Formula	Space group	System	experimental value	Theory	Remark	Result
B2 PtAl	Pm-3m	-	PtAl (P213): formation enthalpy -199.9 kJ/mol (quoted from the de Boer and Pretorius compilations)	DFT-PBEsol	-	heat of formation -0.9 eV per atom
Bi6NbO12	R-3	(14-50) surface	-	DFT (r2SCAN)	-	surface formation energy 0.3 J/m²
rhombohedral Na2Co3Cl8	R-3m	-	-	r2SCAN+U	-	n(Co 3d) per atom summed over filled states 7.2; occupied Co 3d band center relative to the valence band maximum -2.86 eV; n(Cl 3p) per atom summed over filled states 5.6; occupied Cl 3p band center relative to the valence band maximum -1.90 eV
tetragonal CrRh4CuGa2	P4/mmm	under an applied pressure of 5 GPa	-	PBEsol+DMFT	-	largest lasting magnetic moment of any d shell in the paramagnetic regime 2.929 μB; maximum instantaneous local moment of a d shell 3.266 μB
tetragonal HfCu12	I4/mmm	-	-	DFT (r2SCAN)	-	ε2^inter(3 eV) 11; ε2^inter(5 eV) 4.5
triclinic C15H11Cl2N3O2S	P-1	-	-	r2SCAN+rVV10 shifted to the HSE06 gap	-	refractive index at 589 nm in a direction 25° from the b axis 1.66; refractive index at 589 nm at 15° to the c axis 1.92; refractive index at 589 nm in a direction 25° from the a axis 2.05
α-Al2O3	R-3c	C on O's site next to C on O's site	-	PBE0	a level of C_O–C_O may be missing	charge-state transition level (+/2+) referenced to the VBM 3.96 eV; charge-state transition level (0/+) referenced to the VBM 4.49 eV; charge-state transition level (−/0) referenced to the VBM 5.18 eV; charge-state transition level (2−/−) referenced to the VBM 5.69 eV
triclinic AlPS4	P-1	-	-	r2SCAN+rVV10	-	E_hull 53 meV per atom; atomization energy per atom 3.90 eV per atom; crystal density 2.35 g/cm^3
(11-20)-oriented rhombohedral ordered Cd0.8Zn0.2S0.2Se0.8 surface	R3m	4.2 Å thick film	-	DFT (r2SCAN)	-	E_vac − E_CBM 3.7 eV
triclinic C18H22Al2O4Se2	P-1	under an applied pressure of 4 GPa	-	HSE06+D3	-	calculated energy band gap 4.5 eV
orthorhombic ordered Ga0.625Al0.375Bi	Amm2	-	-	PET-OMAD-S (machine-learned potential)	-	volume per atom 32 Å³/atom
monoclinic BaRu2O8	C2/m	-	-	hybrid DFT (HSE06)	-	minimum electron effective mass m*e,min over all directions 1.5 m_0; largest eigenvalue of the electron effective-mass tensor 16 m_0; electron effective mass for density of states calculations 3.2 m_0; CB effective density of states at 300 K 1.4e+20 per cm³; hole effective mass mh* 3.9 m_0; hole effective mass along the lightest direction 2.2 m_0
GaN(110) (F-43m) on top of GaAs(110) (F-43m)	-	-	-	r2SCAN+rVV10	-	reversible work per unit area to separate the interface into two free surfaces 1.39 J/m²; closest atomic contact across the interface 1.94 Å; interfacial dipole -0.24 eV
Bi4Te3S3	Pmn21	+0.75% shear strain between [010] and [100]	-	rVV10	-	ΔE vs. the undeformed cell 0.005 meV per atom; shear stress component 0.006 GPa
orthorhombic Co2AlO4	Imma	-	-	r2SCAN+U	-	electron effective mass for density of states calculations 0.96 m_0; CB effective density of states at 300 K 2.3e+19 per cm³; CB1–CB2 separation within the CBM spin channel 0.30 eV; hole effective mass mh* 6.8 m_0; mh* (DOS) 8.0 m_0; effective density of states for holes at T = 300 K 5.7e+20 per cm³
tetragonal Al3Sc2In2N7	I4/mmm	-	-	DFT-PBEsol	-	calculated lowest direct bandgap 0.686 eV
cubic YNiRhSn	F-43m	-	-	DFT (r2SCAN)	-	volume per atom 18 Å³/atom
HfO2(110) (Fm-3m) on top of CdZnTe2(112) (P-4m2) [zincblende (110)]	-	-	-	r2SCAN+rVV10	-	work per unit area to separate the interface into two free surfaces 0.804 J/m²; minimum distance across the interface d_min 1.87 Å; interfacial dipole -1.70 eV
monoclinic Bi2WO4(TeO3)2	C2/c	-	-	r2SCAN+rVV10 shifted to the HSE06 gap	-	static refractive index n(0) 2.29; high-frequency relative permittivity 5.23; real part of the complex refractive index at 589 nm 2.37; long-wavelength birefringence 0.059; 589 nm birefringence 0.067; Abbe number 20
rhombohedral ordered Mg0.25Hg0.5Zn0.25Te	R3m	-	-	PET-OMAD-S (machine-learned potential)	-	C44 10.17 GPa; Poisson's ratio (Hill) 0.364; longitudinal wave speed cL in a polycrystal 2.989 km s⁻¹; speed of sound (shear waves, polycrystal) 1.380 km s⁻¹; ΘD (elastic) 144.9 K
monoclinic NH4Sn(C2O4)F	P2_1/c	-	-	r2SCAN+rVV10	-	principal EFG component Vzz at the F site 7.57 ×10²¹ V/m²; EFG asymmetry parameter η at the F site 0.31
trigonal TlGeSbO6	P-31c	-	-	DFT (r2SCAN)	-	principal EFG component Vzz at the Tl site -3.41 ×10²¹ V/m²; EFG asymmetry parameter η at the Tl site 0.00; principal EFG component Vzz at the Ge site 1.83 ×10²¹ V/m²; EFG asymmetry parameter η at the Ge site 0.00; size of the Ge NMR quadrupolar coupling CQ 8.67 MHz; highest ν_NQR(Ge) 1.45 MHz
interface of GaSb0.6875P0.3125 with Cd0.6875Hg0.3125S, (110) orientation, at the in-plane lattice constant of InP	-	-	-	HSE06 + SOC	-	valence band offset (GaSb0.6875P0.3125 relative to Cd0.6875Hg0.3125S) 1.52 eV; calculated bandgap of GaSb0.6875P0.3125 0.833 eV; calculated bandgap of Cd0.6875Hg0.3125S 1.47 eV
FeTi0.5Si0.5	Pm-3m	chemically disordered alloy	-	DFT (r2SCAN)	-	mean Fe–Si NN distance 2.43 Å; mean Fe–Ti NN distance 2.47 Å
orthorhombic Cs2Rb2AuI2Br	Cmmm	-	-	GW (G0W0 from r2SCAN)	-	calculated energy band gap 5.5 eV
La2NiB10	Pbam	-	-	DFT (r2SCAN)	-	elastic tensor component C44 136 GPa; elastic tensor component C55 138 GPa; elastic tensor component C66 193 GPa
tetragonal AgZnAsO4	I-4	ε_biax = +1.5% in the (001) plane	-	MACE-MPA-0 (machine-learned potential)	-	volume per atom 16 Å³/atom
Si2CO6	I41/a	-	-	r2SCAN+rVV10	-	magnetic moment per atom 0.0 μB per atom
orthorhombic TmPdAs	Pnma	holes	-	r2SCAN + SOC	The undoped crystal's own electrons and holes change the coefficient by 10 μV/K or more up to 10¹⁹ per cm³ at 300 K, up to 10²⁰ at 600 K and up to 10²⁰ at 900 K, and the second set's often at heavier doping and lower temperature too. Those values, of which some even have their sign reversed, hang on the gap, and on giving electrons and holes the same relaxation time. r2SCAN usually makes a gap too narrow. In the DFT code and without spin-orbit coupling, HSE06 gives these bands no gap	Seebeck coefficient (1e+18 cm⁻³ doping, 300 K) 13 μV/K; Seebeck coefficient (1e+19 cm⁻³ doping, 300 K) 95 μV/K; Seebeck coefficient (1e+20 cm⁻³ doping, 300 K) 51 μV/K
diamond-structured C(001)/Cu(111) interface	-	-	-	r2SCAN+rVV10 with HSE06 band edges	-	barrier height ΦBn 4.46 eV
rhombohedral Sc2Ag2C	R-3m	-	-	DFT (r2SCAN)	-	ε2^inter(3 eV) 6.9; ε2^inter(5 eV) 5.7
cubic GdRh3C	Pm-3m	-	-	DFT (r2SCAN)	-	electronic density of states near the Fermi level (within about 0.4 eV) 0.256 states/eV per atom; spin polarization around the Fermi energy 1.42 %; largest on-site spin moment 6.799 μB